{"formula": "kesterite-type Cu2ZnSnS4", "xc": "r2SCAN", "mass density [g/cm3]": 4.60, "energy above the lowest-energy combination of other phases [meV per atom]": 2, "E_coh [eV per atom]": 3.62, "experiment": "density 4.49 g/cm³ (tetragonal)"}
{"formula": "UPCl10", "sg": "P-1, #2", "xc": "r2SCAN+rVV10", "unsigned on-site spin magnetic moment (U, w/ SOC) [μ_B]": 0.99, "total spin magnetic moment with spin-orbit coupling [μB per formula unit]": 0.93}
{"formula": "Rb4HoTm3Se8", "sg": "R-3m, #166", "xc": "r2SCAN+rVV10 shifted to the HSE06 gap", "remark": "4f levels left out", "calculated absorption edge offset above E_g [eV]": 0.83, "absorption threshold for vertical transitions at α = 10 μm⁻¹ [eV]": 3.64, "direct absorption coefficient at 589 nm [per μm]": 0.00, "limiting efficiency of a 0.5-micrometre-thick solar cell based on the direct absorption spectrum [%]": 0.8}
{"formula": "Nd3FeGaS7", "sg": "P6_3, #173", "xc": "r2SCAN shifted to the HSE06 gap", "ordinary-ray index of refraction at a wavelength of 589 nm": 2.49, "refractive index at 589 nm for light polarized along c": 2.53}
{"formula": "Sc7Ge2Te2", "sg": "Imm2, #44", "xc": "r2SCAN+rVV10", "average volume per atom [Å^3/atom]": 22.2}
{"formula": "Sr2MoO4", "sg": "Immm", "xc": "r2SCAN+U", "incompressibility [GPa]": 142}
{"formula": "BiMoN3", "sg": "Cmcm, #63", "case": "under biaxial strain of -3% in the (001) plane", "xc": "PET-OMat-S (machine-learned potential)", "frequency of the lowest Γ-point optical mode (negative values denote imaginary frequencies) [cm-1]": 66.15}
{"formula": "Ta2Si3C4Ge", "sg": "R3m, #160", "case": "at p = 6 GPa", "xc": "optB88-vdW", "density of states N(E) averaged over approximately E_F ± 0.2 eV [states/eV per atom]": 0.292}
{"formula": "Y4Au3Zn", "sg": "P4/mmm, #123", "case": "(001)-plane biaxial strain: -3%, cell clamped out of plane", "xc": "r2SCAN", "nearest-neighbor distance averaged over all atoms [angstrom]": 3.030, "minimum first-shell distance around Au [angstrom]": 3.021, "distance from gold to the furthest atom in its first coordination sphere [angstrom]": 3.634}
{"formula": "SrMg", "sg": "Pm-3m, #221", "xc": "r2SCAN", "shear modulus μ [GPa]": 12.1, "tensile modulus [GPa]": 30.3, "ν": 0.25, "mass density [g/cm3]": 2.51, "bulk modulus (K) [GPa]": 20.5, "universal anisotropy index A^U": 2.7}
{"formula": "Ga6Te4SeS", "sg": "Cm", "case": "sheet, 1 layer", "xc": "rVV10", "effective mass of electrons [m₀]": 0.33}
{"formula": "P4/mbm Nb3B2(100) on Pm-3m CsBr(110)", "xc": "r2SCAN+rVV10", "remark": "this method failed a lab check: work of separation", "work of separation [J m⁻²]": 0.93}
{"formula": "Ca2PtAlO6", "sg": "P2_1/c, #14", "xc": "r2SCAN", "Ca 3d PDOS at E_F (states/eV/Ca atom)": 0.049, "Pt 5d PDOS at E_F (states/eV/Pt atom)": 1.34, "Al 3p PDOS at E_F (states/eV/Al atom)": 0.010, "O 2p PDOS at E_F (states/eV/O atom)": 0.46}
{"formula": "CsCeAgS3", "sg": "Cmcm, #63", "xc": "r2SCAN+rVV10", "electron effective mass m_n* (density of states) [m₀]": 32, "conduction band effective density of states N_c at 300 K [per cm³]": 4.6e+21, "ΔE to next CB [eV]": 0.00, "m_h* [m₀]": 1.6, "hole density-of-states effective mass [m₀]": 2.5, "VB effective density of states at 300 K [per cm³]": 9.8e+19}
{"formula": "La3Zn4Sn4", "sg": "C2/m, #12", "xc": "r2SCAN", "ε_2^inter(0.5 eV)": 30, "ε_2^inter(0.75 eV)": 26, "ε_2^inter(1 eV)": 25, "ε_2^inter(1.25 eV)": 27, "ε_2^inter(1.5 eV)": 27, "ε_2^inter(2 eV)": 21}
{"formula": "cubic In2O3", "case": "C_O–Sn_In center", "xc": "HSE06", "remark": "C_O–Sn_In(+5) may not be converged; C_O(+6) may not be converged", "binding energy E_b (positive if bound) for E_F = E_v + E_g/2 [eV]": -0.85}
{"formula": "Hf2FeCo2", "sg": "Immm, #71", "xc": "r2SCAN", "average atomic basin volume of hafnium from Bader analysis [Å³]": 14.4, "average atomic basin volume of iron from Bader analysis [Å³]": 14.3, "average atomic basin volume of cobalt from Bader analysis [Å³]": 16.3}
{"formula": "ErVO4", "sg": "I41/amd", "xc": "r2SCANh", "incompressibility [GPa]": 153, "experiment": "bulk modulus 136 GPa (from Brillouin-scattering elastic constants)"}
{"formula": "Cs3AlSb2", "sg": "P2_1/c, #14", "xc": "r2SCAN+rVV10", "shear modulus μ [GPa]": 7, "tensile modulus [GPa]": 17}
{"formula": "CsGaSiO4", "sg": "P63", "xc": "r2SCAN", "electron effective mass m_n* (density of states) [m₀]": 0.44, "conduction band effective density of states N_c at 300 K [per cm³]": 7.3e+18, "ΔE to next CB [eV]": 1.67, "m_h* [m₀]": 5.9, "hole density-of-states effective mass [m₀]": 11, "VB effective density of states at 300 K [per cm³]": 8.5e+20}
{"formula": "TlNiSbS3", "sg": "P21/m", "xc": "r2SCAN+rVV10", "calculated minimum direct band gap [eV]": 0.16, "calculated band gap with SOC [eV]": 0.12}
{"formula": "CoIn3", "sg": "P42/mnm", "case": "at 300 K", "xc": "r2SCAN", "median heat-carrier MFP [nm]": 26, "median velocity of the phonons responsible for heat conduction [km s⁻¹]": 1.8, "median lifetime of heat-carrying phonons [ps]": 13}
{"formula": "BaFeSbO6", "sg": "P312", "xc": "SevenNet-0 (machine-learned potential)", "incompressibility [GPa]": 67}
{"formula": "SrCrO4", "sg": "I41/a", "case": "at 300 K", "xc": "r2SCAN", "a-axis lattice thermal conductivity [W/m-K]": 2.9, "lattice contribution to the b-axis thermal conductivity [W/m-K]": 2.9, "lattice part of the thermal conductivity along c [W/m-K]": 2.1}